Laboratory data

By experiment, one obtains for CsMo3Br3Cl4 (P31c, 44 atoms per cell, diffraction) a unit cell volume of 1290 Å³.
Measurements on TiN (cubic, Fm-3m, Z = 4) yield a unit cell volume of 76 Å³.